First-principles data

formula  space group  case  method  result  measured
Si₅B₂O₁₃  P1  -  r2SCAN+rVV10  density 2.33 g/cm³; energy above competing phases 39 meV/atom; cohesive energy 6.58 eV/atom  -
FeCoNi₂  Pmmm  -  EAM (force field)  volume 11.1 Å³ per atom  -
wurtzite boron phosphide  -  (101̄0) surface plane, thickness t = 13.9 Å  HSEsol  theoretical smallest direct gap 2.190 eV  BP (F-43m): smallest direct gap = 4.25 eV (film, photo- and electroreflectance)
RhHgCd  Pmmm  -  r²SCAN  net magnetic moment 0.00 μB per atom  -
LiIrIn₂  Fm3̄m  -  LDA  formation energy -0.36 eV per atom  -
potassium dihydrogen phosphate (KH₂PO₄)  Fdd2  -  r²SCAN  formation energy -1.96 eV per atom  KH2PO4 (I-42d): formation enthalpy = -1568 kJ/mol, or -2.031 eV/atom (298 K)
thallium formate (TlHCO₂)  Cmcm  -  r²SCAN  theoretical band gap 3.39 eV  -
Hg₃Ge₃Si₅O₁₇  C2  -  an independent-particle absorption spectrum (r2SCAN, shifted to HSE06's gap)  birefringence at 589 nm 0.608; refractive index at 589 nm 2.04; theoretical height of the onset of absorption above the band gap 0.65 eV  -
rock-salt tantalum carbide  -  uniaxially strained by +2.4% along [001]  PBE  resistivity times mean free path, ρλ (in the basal plane) 7.114 10⁻¹⁶ Ω m²; resistivity times mean free path, ρλ (along c) 7.322 10⁻¹⁶ Ω m²; energy relative to the unstrained cell 11.05 meV/atom; uniaxial stress, positive in tension 13.63 GPa  -
δ-AuSn  P63/mmc  -  PET-OMAD-S (machine-learned potential)  volume 22.5 Å³ per atom  volume = 22.35 Å³/atom (diffraction)
TmAg₂SbS₄  P2  -  r²SCAN  depth of the polar well 8.4 meV per atom; barrier to reversing the polarisation 14.6 meV per atom  -
CsCl-type RhIn  -  -  PBEsol  density 11.14 g/cm³; mean distance to the nearest neighbour 2.763 Å; lattice constant a 3.190 Å; mean distance from the In site to its 8 nearest neighbours 2.763 Å  a = 3.196 Å (diffraction)
TaMo2  P-3m1  -  PET-OMat-S (machine-learned potential)  lowest optical phonon at the zone centre (negative if imaginary) 159.0 cm⁻¹  -
NaMnSb  Pnma  -  r2SCAN+rVV10  volume 23.6 Å³ per atom  -
NaTaN2  R-3m  -1.6% biaxial strain in the (11-20) plane  PBEsol  volume 11.4 Å³ per atom  -
trinickel boride (Ni₃B)  Pnma  -  r2SCAN, Reuss's bound at 300 K  Reuss bulk modulus at 300 K by r2SCAN 237 GPa  -
ScZn2  P6/mmm  -  r²SCAN  volume 17.1 Å³ per atom  -
Sc3OsCl3  P21/m  -  r²SCAN  density 4.50 g/cm³; energy above competing phases 62 meV/atom; cohesive energy 5.03 eV/atom; states at Fermi level 0.32 per eV per atom  -
Ag₄TeS₇  P1  -  r²SCAN  formation energy -0.02 eV per atom  -
Cs₂AgNbTe₄  Fddd  -  r2SCAN+rVV10  theoretical band gap 1.46 eV  -
Heusler ScNi₂Ga  -  -  the RPA on formation and cohesion (on PBEsol's orbitals)  formation energy by the RPA -0.59 eV per atom  -
KRa₂Nb₃O₁₀  Cmcm  -  HSE06  volume 15.7 Å³ per atom  -
Ta₄Co₃Sn₄  P4̄3m  -  r²SCAN  density 11.30 g/cm³; energy above competing phases 216 meV/atom; cohesive energy 5.37 eV/atom; states at Fermi level 0.24 per eV per atom  -
Cu₄BrCl₃  P4̄3m  -  GFN1-xTB (tight binding)  theoretical band gap 1.84 eV  -